crystal & space group & case & method & remark & result & experimental value \\
\hline
tetragonal BaPdZnGa₂ & I4̄m2, no. 119 & - & r²SCAN & - & density of electronic states at εF 0.39 per eV per atom & - \\
Sr2Pt4In3 & Cmce & - & r²SCAN & - & formation energy per atom -0.81 eV per atom & - \\
rhombohedral ScCd₃InO₆ & R3m, no. 160 & point defect Pb_In, 1-in-4 replacement & HSE & - & calculated max. energy gap near EF 0.638 eV; calculated energy gap between occupied and unoccupied states 0.000 eV & - \\
orthorhombic AgHgSBr & Pmma, no. 51 & - & r2SCAN+rVV10 & - & energy above hull (E_hull) 10 meV per atom; atomisation energy per atom 2.47 eV per atom; mass per unit volume 6.70 g/cm3; SOC-corrected formation energy -0.357 eV per atom & AgHgSBr (orthorhombic): density 6.59 g/cm³ (X-ray density) \\
orthorhombic Pd₈CuGa₂ & Immm, no. 71 & - & r²SCAN & - & mean Bader charge on palladium atoms -0.21 e; mean Bader charge on copper atoms 0.27 e; mean Bader charge on gallium atoms 0.70 e & - \\
Sr2Mg12Pd7 & P-6 & - & r²SCAN & - & intraband plasma frequency 4.00 eV; √⟨v_F²⟩ 6.17 ×10⁵ m/s; ρ0 × λ 20.1 ×10⁻¹⁶ Ω m²; plasma frequency along the direction where it is lowest 3.57 eV; largest principal value of ωp 4.75 eV; ρ × λ (best axis) 15.1 ×10⁻¹⁶ Ω m² & - \\
trigonal Pa₃IBr₇ & P3m1, no. 156 & - & r2SCAN+rVV10 & - & monolayer total magnetic moment 5 μB per formula unit; single-layer thickness (outermost atoms, center to center) 4.32 Å; single-layer strain on separation from the parent crystal 0.0 %; interlayer distance in the bulk crystal 7.02 Å; shortest interlayer contact 3.84 Å & - \\
amorphous Al45Sr33Hf22 oxide & - & - & r2SCAN+rVV10 & a learned potential made the glass & harmonic heat capacity at 500 K 0.516 J g⁻¹ K⁻¹; harmonic heat capacity at 600 K 0.536 J g⁻¹ K⁻¹ & - \\
tetragonal Zr₆IrPt & I4/mmm, no. 139 & - & r²SCAN & - & imaginary part of the interband dielectric function at 3 eV 12; imaginary part of the interband dielectric function at 5 eV 10 & - \\
orthorhombic In₁₃Bi₃ & Amm2, no. 38 & - & r²SCAN & - & intraband plasma frequency 4.93 eV; √⟨v_F²⟩ 8.02 ×10⁵ m/s; ρ0 × λ 17.5 ×10⁻¹⁶ Ω m²; plasma frequency along the direction where it is lowest 4.44 eV; largest principal value of ωp 5.35 eV; ρ × λ (best axis) 14.9 ×10⁻¹⁶ Ω m² & - \\
orthorhombic SrMg₂Pd (041) & Cmcm, no. 63 & - & r2SCAN+rVV10 & - & E_surf 0.81 J m⁻² & - \\
nickel(II) selenide & - & slab model of the (0001) surface, thickness ≈ 8 Å, Te substituted for the outermost Se & DFT-LDA & - & electronic DOS in a window of about ±0.2 eV centered on the Fermi energy 0.803 states/eV per atom & - \\
NASICON-type rubidium zirconium phosphate & - & - & HSE & - & calculated minimum direct energy gap 6.35 eV; calculated band gap including spin-orbit coupling 6.33 eV & - \\
wurtzite indium(III) antimonide & - & - & rev-vdW-DF2 & without LO-TO splitting & maximum zone-center phonon frequency (no LO-TO splitting) 169 cm-1 & InSb (zinc blende, F-43m): highest zone-centre phonon 180 cm⁻¹ (Raman spectroscopy) \\
C14H8S4 & Cc & - & r2SCAN+rVV10 & - & shortest C–H distance 1.08 Å; first-neighbor distance r(C–C) 1.35 Å; shortest C–S distance 1.75 Å & - \\
trigonal Cd₂Hg₂SSe₃ & P3m1, no. 156 & neutral point defect V_S, periodic cell with 32 atoms & HSE & - & calculated max. energy gap near EF 1.309 eV; calculated energy gap between occupied and unoccupied states 1.309 eV & - \\
SrTaF7 & P21/m & - & r2SCAN0 & - & ion-clamped dielectric constant 2.26; lowest optical phonon frequency ω_opt(Γ) 46 cm-1; maximum phonon frequency ω_max at Γ (with NAC) 685 cm-1 & - \\
Na2Cu(SeO4)2 & P-1 & - & r2SCAN+U & - & volume magnetization μ0M 0.063 T & - \\
monoclinic MoWPt₄ & C2/m, no. 12 & - & GGA-PBEsol & - & electronic DOS in a window of about ±0.2 eV centered on the Fermi energy 0.563 states/eV per atom & - \\
tetragonal TaCo₄Ga₃ (100) & I4/mmm, no. 139 & TaCo₄Ga₃ termination above TaCo₄Ga₃ & r²SCAN & - & out-of-plane displacement of outer tantalum atoms (positive away from the slab centre) -0.03 Å & - \\
rhombohedral V₃Cr₃Si₂ & R32, no. 155 & - & r²SCAN & - & Cr quadrupolar coupling magnitude 7.71 MHz; highest-frequency Cr NQR line 3.85 MHz; EFG tensor eigenvalue Vzz for Si 0.02 ×10²¹ V/m² & - \\
hexagonal SrBaNI & P6̄m2, no. 187 & - & GGA-PBEsol & - & atomic volume 28.3 Å3/atom & - \\
Ti2Pt2GaSb & I-42d & - & r²SCAN & - & EFG tensor eigenvalue Vzz for Ti -1.69 ×10²¹ V/m²; Ti quadrupolar asymmetry parameter ηQ 0.95; Ti quadrupolar coupling magnitude 10.1 MHz; highest-frequency Ti NQR line 1.95 MHz; EFG tensor eigenvalue Vzz for Ga -0.76 ×10²¹ V/m²; Ga quadrupolar asymmetry parameter ηQ 0.00 & - \\
monoclinic Pt₂SnS₆ & C2/m, no. 12 & point defect Hᵢ & HSE & - & ε(+/0) − Ev 1.30 eV; Ec − ε(+/0) 0.63 eV; ε(0/-) − Ev 1.36 eV; Ec − ε(0/-) 0.57 eV & - \\
orthorhombic Rb₂Li₄BiSb & Pmm2, no. 25 & - & r2SCAN+rVV10 & - & mean Rb Bader volume 34.2 Å^3; mean Li Bader volume 4.5 Å^3; mean Bi Bader volume 77.2 Å^3; mean Sb Bader volume 75.1 Å^3 & - \\
trigonal HfMoPtS₆ & P3m1, no. 156 & - & DFT-LDA & - & atomic volume 18.1 Å3/atom & - \\
orthorhombic DyMoB₄ & Pbam, no. 55 & temp. 300 K & r²SCAN & - & lattice thermal conductivity (kL) 32 W/(m K); κL (isotopically pure) 35 W/(m K); lattice thermal conductivity at a grain size of 100 nm 10 W/(m K); thermal diffusivity of the lattice 12 mm²/s; volumetric specific heat at constant volume 2.57 MJ/(m³ K); anharmonic linewidth/frequency (heat-capacity-weighted, %) 0.38 & - \\
orthorhombic BaNiAs₂ & Fmm2, no. 42 & - & r²SCAN & - & per-atom electron population of the occupied Ba(5p) states 6.0; centroid of the occupied Ba 5p PDOS (EF = 0) -13.59 eV; per-atom electron population of the occupied Ni(3d) states 8.9; centroid of the occupied Ni 3d PDOS (EF = 0) -2.15 eV; per-atom electron population of the occupied As(4s) states 1.8; centroid of the occupied As 4s PDOS (EF = 0) -10.92 eV & - \\
tetragonal niobium tetrafluoride & I4/mmm, no. 139 & freestanding sheet, 3 monolayers & rVV10 & - & calculated bandgap 0.00 eV & - \\
orthorhombic LaV₂O₆(IO₃) & Pbcm, no. 57 & point defect N_O, defect at 4d (0.46, 0.78, 0.25), referenced to the host's decomposition phases & r2SCAN with HSE06 band edges & further charges may be stable & defect formation enthalpy with the Fermi energy at midgap 5.37 eV & - \\
α-silicon nitride & P31c, no. 159 & neutral point defect V_N, N-rich growth conditions, 6c site at fractional coordinates (0.0, 0.69, 0.04) & r²SCAN & - & E_form 5.81 eV & - \\
Pr7Ni3 & P63mc & - & r²SCAN & - & Pr 5d partial density of states at the Fermi level per eV per Pr atom 1.12; Ni 3d partial density of states at the Fermi level per eV per Ni atom 0.31 & - \\